Calculated properties

Crystal & Space group & System & Functional & Remark & Top optical phonon [cm⁻¹] & experiment \\
\hline
Sc2Se3 & C2/m & - & r²SCAN & without LO-TO splitting & 304 & - \\
Ga2Zn2ScSr & P-3m1 & constrained to the SrYZn2Ga2 lattice & PET-OMat-S (machine-learned potential) & without LO-TO splitting & 186 & - \\
C8H8N2O2 & C2/c & pressure: 4.5 GPa & r2SCAN+D3(BJ) & without LO-TO splitting & 3249 & - \\
IrTeCl & P3m1 & - & PET-MAD-S 1.6+D3(BJ) (machine-learned potential) & without LO-TO splitting & 236 & - \\
Hg2ZnMgSeTe3 & Pmm2 & - & GGA-PBEsol & without LO-TO splitting & 255 & - \\
ordered W0.5Mo0.5Se2 & Cmm2 & - & r2SCAN+rVV10 & without LO-TO splitting & 341 & - \\
ordered Ge0.25Si0.75 & P3m1 & - & SevenNet-l3i5 (machine-learned potential) & without LO-TO splitting & 423 & Ge0.25Si0.75 (diamond-type random alloy, Fd-3m): highest zone-centre phonon 502 cm⁻¹ (film, 300 K, Raman scattering) \\
Cs2LiIrC6N6 & Fm-3m & - & r²SCAN & has imaginary modes; without LO-TO splitting & 2243 & - \\